hexagonal Ti (titanium) (P6/mmm), (101̄1) slab, 6.8 Å film
functional: DFT-PBEsol
density of states within about 0.2 eV of the Fermi energy: 1.827 states/eV per atom

orthorhombic WAlO₄ (Cmmm)
functional: r2SCAN-L
density of states within about 0.2 eV of the Fermi energy: 0.170 states/eV per atom

tetragonal YLuSb (P4/nmm)
functional: r2SCAN+rVV10
density of states within about 0.2 eV of the Fermi energy: 0.705 states/eV per atom

cubic Ag₃Ga (Pm3̄m), -1.6% biaxial strain in the (111) plane
functional: WC+SOC
density of states within about 0.2 eV of the Fermi energy: 0.316 states/eV per atom
Fermi velocity averaged over the Fermi surface: 11.15 10⁵ m/s

hexagonal Ti₂Al (P6̄2m)
functional: r2SCAN+rVV10
density of states within about 0.2 eV of the Fermi energy: 0.581 states/eV per atom

tetragonal LaAgGa₂Al (I4̄m2)
functional: DFT-r2SCAN
density of states within about 0.2 eV of the Fermi energy: 0.240 states/eV per atom
free-carrier plasma energy averaged over all directions: 4.053 eV
bare in-plane plasma frequency ω_p,ab: 4.408 eV
unscreened plasma frequency along c: 3.229 eV
orientation-averaged ρλ product: 22.51 10⁻¹⁶ Ω m²
in-plane ρλ product: 20.77 10⁻¹⁶ Ω m²

Li2CuSn2, (001) film, about 10 Å thick
functional: DFT-PBEsol
density of states within about 0.2 eV of the Fermi energy: 0.512 states/eV per atom

tetragonal Au₅Zn₄Si (P4/mmm)
functional: LAK
density of states within about 0.2 eV of the Fermi energy: 0.249 states/eV per atom

tetragonal FeCu (P4/mmm)
functional: DFT (LDA)
density of states within about 0.2 eV of the Fermi energy: 0.991 states/eV per atom
Fermi velocity averaged over the Fermi surface: 3.593 10⁵ m/s
near-E_F spin polarization: -52.39 %
maximum site-projected spin moment: 2.222 μB
magnetocrystalline anisotropy energy (positive for an easy axis): 0.185 meV atom⁻¹
uniaxial magnetocrystalline anisotropy constant K_u (positive for easy axis): 2.736 MJ/m³
measured: Fe0.5Cu0.5 (alloy, Fm-3m): ordered moment = 2.35 μB (for Fe, low-temperature saturation magnetization)

trigonal TiCo₂ZnGe₂ (P3̄m1), on the lattice of ScCo2ZnGe2
functional: DFT-r2SCAN
density of states within about 0.2 eV of the Fermi energy: 0.742 states/eV per atom
free-carrier plasma energy averaged over all directions: 3.179 eV
bare in-plane plasma frequency ω_p,ab: 3.111 eV
unscreened plasma frequency along c: 3.312 eV
orientation-averaged ρλ product: 15.54 10⁻¹⁶ Ω m²
in-plane ρλ product: 16.63 10⁻¹⁶ Ω m²

hexagonal YIr₂In (P6₃/mmc), +4.5% uniaxial strain along [1-100]
functional: MS-B86bl
remark: doubtful: the average over energy may be far from the value at the Fermi level itself, and can even change the other way
density of states within about 0.2 eV of the Fermi energy: 1.060 states/eV per atom

Ti4CuGa (I422)
functional: PBEsol+SOC
density of states within about 0.2 eV of the Fermi energy: 1.358 states/eV per atom

monoclinic NiSi (nickel monosilicide) (C2/m)
functional: SCAN
density of states within about 0.2 eV of the Fermi energy: 0.380 states/eV per atom
Fermi velocity averaged over the Fermi surface: 8.130 10⁵ m/s

MgSn2Sb2 (R-3m)
functional: OFR2
density of states within about 0.2 eV of the Fermi energy: 0.262 states/eV per atom

monoclinic Ga₃AlN₂As₂ (Pm), -2% biaxial strain in the (001) plane
functional: DFT-HSE06
density of states within about 0.2 eV of the Fermi energy: 0.014 states/eV per atom

tetragonal Sr₃ZnIn₂ (P4/mmm)
functional: DFT-PBEsol
density of states within about 0.2 eV of the Fermi energy: 0.625 states/eV per atom
free-carrier plasma energy averaged over all directions: 4.689 eV
bare in-plane plasma frequency ω_p,ab: 4.712 eV
unscreened plasma frequency along c: 4.643 eV
orientation-averaged ρλ product: 14.85 10⁻¹⁶ Ω m²
in-plane ρλ product: 15.31 10⁻¹⁶ Ω m²